First-principles data

formula	space group	case	method	remark	result	experiment
Mo2RuAl	Immm	-	r2SCAN	-	mean Bader charge on molybdenum atoms -0.01 e; mean Bader charge on ruthenium atoms -1.67 e; mean Bader charge on aluminum atoms 1.68 e	-
Zn3WN4	Pmn21	interstitial H, in the growth that favours it most	r2SCAN with HSE06 band edges	-	E_form (E_F at midgap) 1.50 eV	-
Zr4AuIn3	P4/mmm	-	r2SCAN	-	K_0 108 GPa	-
amorphous B–Si–Ba–O (25 at.% B, 8 at.% Si, 6.8 at.% Ba and 60.2 at.% O)	-	-	r2SCAN+rVV10	a learned potential made the glass	harmonic lattice specific heat C_V at 100 K 0.251 J g⁻¹ K⁻¹; harmonic lattice specific heat C_V at 150 K 0.354 J g⁻¹ K⁻¹; harmonic lattice specific heat C_V at 200 K 0.444 J g⁻¹ K⁻¹; harmonic lattice specific heat C_V at 250 K 0.524 J g⁻¹ K⁻¹; harmonic lattice specific heat C_V at 300 K 0.593 J g⁻¹ K⁻¹; harmonic lattice specific heat C_V at 400 K 0.705 J g⁻¹ K⁻¹	-
Ni2IrZn	Cmmm	-	r2SCAN	-	electronic density of states at the Fermi level N(E_F) 0.77 per eV per atom	-
Ti2ZnN MAX phase	-	-	r2SCAN	-	formation energy from the elements -1.14 eV per atom	-
C8H2Mn2O6	R-3	(11-20) surface, ending in Mn over O, from the bulk band edges	r2SCAN+rVV10	-	E_vac − E_CBM 3.13 eV	-
Sr0.5Pb0.5HfO3/BaZrO3 on BaZrO3(001)	-	-	a dielectric-dependent hybrid+SOC	this method failed a lab check: barrier for electrons	barrier height for electrons going from Sr0.5Pb0.5HfO3 to BaZrO3 -0.131 eV	-
Ir2TiGa	Fm-3m	-	MS0	-	calculated electronic band gap 0.00 eV	-
In2F3	C2/m	holes	r2SCAN+SOC	-	S at carrier concentration 1e+18 cm⁻³ and T = 600 K 618 μV K⁻¹; S at carrier concentration 1e+19 cm⁻³ and T = 600 K 421 μV K⁻¹; S at carrier concentration 1e+20 cm⁻³ and T = 600 K 229 μV K⁻¹; S at carrier concentration 1e+21 cm⁻³ and T = 600 K 69 μV K⁻¹	-
La2Pt3SnSi4	P-4m2	-	r2SCAN	-	bulk resistivity times mean free path along the axis where the product is largest 54.2 ×10⁻¹⁶ Ω m²	-
InGaPSb	Pmmm	-	vdW-DF3-opt2	-	DOS within ~0.2 eV of E_F 0.491 states/eV per atom; mean magnitude of the group velocity on the Fermi surface 8.084 10⁵ m/s	-
Ta2PdSe2S4	C2/m	-	r2SCAN+rVV10	-	Pd-4d N(E_F) per eV per Pd atom 0.028; Ta-5d N(E_F) per eV per Ta atom 0.12; Se-4p N(E_F) per eV per Se atom 0.017; S-3p N(E_F) per eV per S atom 0.027	-
NaHg2AlF8	C2/m	-	r2SCAN	-	hole effective mass along c 2.8 m_e; hole effective mass along b 3.3 m_e	-
inverse Heusler Mn2CoSi	-	-	r2SCAN-L	doubtful	net magnetization 0.75 μB/atom	-
rocksalt hafnium monocarbide	Fm-3m	-	PBE	-	K_0 235 GPa	bulk modulus = 242 GPa (room-temperature experiment of Brown et al. 1966)
SnSi11	P-4m2	-	GFN1-xTB (tight binding)	without LO-TO splitting	maximum zone-center phonon frequency (no LO-TO splitting) 458 cm⁻¹	-
Ce2AtBr5	Pm	-	r2SCAN+U	-	depth of the other spin channel's band edge below the valence band maximum 0.27 eV; conduction band edge splitting ΔE_c between spin channels 0.89 eV	-
α-hafnium tungstate	-	F-for-O substitution, site 4a at 0.48 0.48 0.48	r2SCAN with HSE06 band edges	further charges may be stable	no. of unpaired electrons for defect charge +1 0.00; no. of unpaired electrons for defect charge 0 1	-
TiCoRuAl	F-43m	electron carriers	HSE06+SOC	-	maximum power factor per unit relaxation time (PF/τ) at 300 K 45 ×10¹⁰ W/(m K² s); maximum power factor per unit relaxation time (PF/τ) at 600 K 84 ×10¹⁰ W/(m K² s); maximum power factor per unit relaxation time (PF/τ) at 900 K 120 ×10¹⁰ W/(m K² s)	-
Rh2NbSi	P4/mmm	-	r2SCAN	-	bulk resistivity times mean free path along the axis where the product is largest 17.0 ×10⁻¹⁶ Ω m²	-
MgZn2SeTeS	Cm	-	HSE06	without LO-TO splitting	maximum zone-center phonon frequency (no LO-TO splitting) 351 cm⁻¹	-
Y2Te2S	Pbcn	-	r2SCAN+rVV10	-	calculated electronic band gap 1.61 eV	-
Mg2SiGeAs4	I-4	-	PBEsol	-	directionally averaged hole effective mass (harmonic mean) 0.198 m_e; shear modulus (VRH average) 25.85 GPa; E_Hill 67.73 GPa; elastic stiffness constant C11 92.09 GPa; elastic stiffness constant C12 44.36 GPa	-